FeVO4 [Cmcm, #63] by r²SCAN+U => highest magnetic moment on any atom 3.99 μ_B, μ0M 0.00 T, energy of the lowest non-ferromagnetic order relative to the ferromagnetic state -23 meV per magnetic atom [experiment: FeVO4 (P-1): ordered moment 4.51 μB (for Fe, the largest of three sites, along the ellipse's major axis, at 2 K, by neutron diffraction)]
InZrF6 [Fm-3m, #225] by DFT-r2SCAN => highest magnetic moment on any atom 0.23 μ_B, μ0M 0.00 T, energy of the lowest non-ferromagnetic order relative to the ferromagnetic state -24 meV per magnetic atom
CrTiO4 [Pmn21, #31] by DFT-r2SCAN (remark: the magnetic order is undecided) => highest magnetic moment on any atom 1.81 μ_B, μ0M 0.39 T, magnitude of the spin polarisation P at the Fermi energy 100 %, energy of the lowest non-ferromagnetic order relative to the ferromagnetic state 2 meV per magnetic atom
Mn3Al2Si4 [C2] by DFT-r2SCAN (remark: the magnetic order is undecided) => highest magnetic moment on any atom 1.23 μ_B, μ0M 0.10 T, magnitude of the spin polarisation P at the Fermi energy 63 %
BaNiO2 [Ima2] by r²SCAN+U => highest magnetic moment on any atom 1.50 μ_B, μ0M 0.00 T, energy of the lowest non-ferromagnetic order relative to the ferromagnetic state -87 meV per magnetic atom
SrMnO(BO3) [Pnma] by r²SCAN+U+rVV10 => highest magnetic moment on any atom 3.31 μ_B, μ0M 0.00 T, energy of the lowest non-ferromagnetic order relative to the ferromagnetic state -1.2 meV per magnetic atom
K2NbVCl6 [C2/m] by r²SCAN+U+rVV10 => highest magnetic moment on any atom 2.37 μ_B, μ0M 0.00 T
UAlSi [P-6m2, #187] by DFT-r2SCAN => highest magnetic moment on any atom 2.43 μ_B, μ0M 0.00 T, magnitude of the spin polarisation P at the Fermi energy 0.0 %, energy of the lowest non-ferromagnetic order relative to the ferromagnetic state -28 meV per magnetic atom
Mn4Fe4Co7Si5 [R3m, #160] by DFT-r2SCAN => highest magnetic moment on any atom 3.08 μ_B, μ0M 1.42 T, magnitude of the spin polarisation P at the Fermi energy 49 %, energy of the lowest non-ferromagnetic order relative to the ferromagnetic state 27 meV per magnetic atom
YPd3B2 [P6/mmm, #191] by DFT-r2SCAN (remark: the magnetic order is undecided) => highest magnetic moment on any atom 0.15 μ_B, μ0M 0.00 T, magnitude of the spin polarisation P at the Fermi energy 0.0 %, energy of the lowest non-ferromagnetic order relative to the ferromagnetic state -2 meV per magnetic atom
AlB2-type CrB2 by DFT-PBE => highest magnetic moment on any atom 1.19 μ_B, μ0M 0.00 T, magnitude of the spin polarisation P at the Fermi energy 0.0 %, energy of the lowest non-ferromagnetic order relative to the ferromagnetic state -45 meV per magnetic atom [experiment: ordered moment 0.5 μB (for Cr, in a cycloidal order, by neutron scattering, on a very thin sample)]
Ba2CeMoO6 [P4/mnc] by r²SCAN+U => highest magnetic moment on any atom 1.05 μ_B, μ0M 0.00 T, energy of the lowest non-ferromagnetic order relative to the ferromagnetic state -27 meV per magnetic atom